First-principles data

## zinc-blende ZnS (space group F-43m), +0.8% biaxial strain in the (110) plane
QSGW results
computed bandgap: 4.1 eV
measured: unstrained ZnS (zincblende, F-43m): band gap = 3.85 eV (19 K, measured value quoted from literature)

## AsCuS₂ (space group Pnma, #62)
r2SCAN+SOC results
remark: The undoped crystal's own electrons and holes change the coefficient by 10 μV/K or more up to 10¹⁹ per cm³ at 600 K and up to 10²⁰ at 900 K, and the second set's often at heavier doping and lower temperature too. Those values, of which some even have their sign reversed, hang on the gap, and on giving electrons and holes the same relaxation time. r2SCAN usually makes a gap too narrow
Seebeck coefficient along a at zero doping and T = 300 K: 247 μV K⁻¹
Seebeck coefficient along a at zero doping and T = 600 K: 208 μV K⁻¹
Seebeck coefficient along a at zero doping and T = 900 K: 206 μV K⁻¹
intrinsic Seebeck coefficient along the b axis at 300 K: -449 μV K⁻¹
intrinsic Seebeck coefficient along the b axis at 600 K: -349 μV K⁻¹
intrinsic Seebeck coefficient along the b axis at 900 K: -285 μV K⁻¹

## Br₆Na₂U (space group P3̄m1, #164)
r2SCAN+U results
cell volume per atom: 33 Å3/atom
measured: volume = 33.07 Å³/atom (diffraction)

## CMn₃Zn (space group Pm3̄m, #221)
r²SCAN results
average on-site force constant of Mn: 164 N/m
average on-site force constant of Zn: 74 N/m
average on-site force constant of C: 273 N/m

## Pd4Pt15Ag (space group P4/mmm)
r²SCAN results
400–700 nm absorption cross section per volume of a sphere in water in the small-particle limit: 12 μm²/μm³
700–1350 nm absorption cross section per volume of a sphere in water in the small-particle limit: 2.0 μm²/μm³

## F₅SrW (space group C2/c, #15)
r2SCAN+U results
Sr RMS displacement per axis at 0 K: 0.041 Å
W RMS displacement per axis at 0 K: 0.031 Å
F RMS displacement per axis at 0 K: 0.076 Å

## F₂O₃WZn (space group C2/m, #12)
r2SCANh, of the electrons alone, at long wavelengths results
linear birefringence: 0.113
optical refractive index: 1.758

## BaF₂O₇Si₂Y₂ (space group P1̄, #2), O on the F site (OF), most favourable growth environment for this defect, position 2i, (x, y, z) = (0.35, 0.48, 0.07)
r2SCAN with HSE06 band edges results
ΔHf (EF = E_VBM + Eg/2): 0.31 eV

## DyKSe₄Si (space group P2₁, #4)
r2SCAN+rVV10 shifted to the HSE06 gap results
remark: 4f levels left out
photon energy at which the direct absorption coefficient reaches 1 μm⁻¹: 3.36 eV
computed absorption onset relative to the band gap: 0.26 eV
photon energy at which the direct absorption coefficient reaches 10 μm⁻¹: 3.87 eV
direct-transition absorption coefficient α(589 nm): 0.00 per μm
ideal solar cell efficiency for a 0.5 μm thick absorber with direct absorption only: 1.8 %

## Si₂Ti₂V (space group P4/mbm, #127)
r²SCAN results
size of the V NMR quadrupolar coupling CQ: 1.87 MHz
highest ν_NQR(V): 0.402 MHz
silicon electric field gradient (Vzz): 1.51 ×10²¹ V/m²
asymmetry parameter of the electric field gradient at Si: 0.95

## AgNp₃O₁₂Rb₂ (space group R3̄m, #166)
HSE06 results
computed bandgap: 2.5 eV

## CaCl₄InK (space group I4mm, #107)
r2SCAN+rVV10 results
VBM-referenced center of mass of the occupied Cl 3p partial DOS: -1.94 eV

## Cu3FeS4 (space group P-43m)
HSE06 results
density of states within about 0.4 eV of the Fermi energy: 0.355 states/eV per atom
spin polarization near EF: 88.76 %
maximum local spin moment: 3.409 μ_B

## NbRu₂Ta₂W (space group Cmmm, #65)
r2SCAN+SOC results
density of states within about 0.2 eV of the Fermi energy: 0.637 states/eV per atom

## Ag₈Ga₆Sn (space group R3̄, #148)
r²SCAN results
average Bader volume of Ag: 19.1 Å³
average Bader volume of Ga: 17.1 Å³
average Bader volume of Sn: 25.3 Å³

## CaInF5 (space group C2/c), interstitial F
HSE06 results
E(0/+1) - E_VBM: 0.85 eV
E_CBM - E(0/+1): 6.52 eV
E(-1/0) - E_VBM: 1.90 eV
E_CBM - E(-1/0): 5.47 eV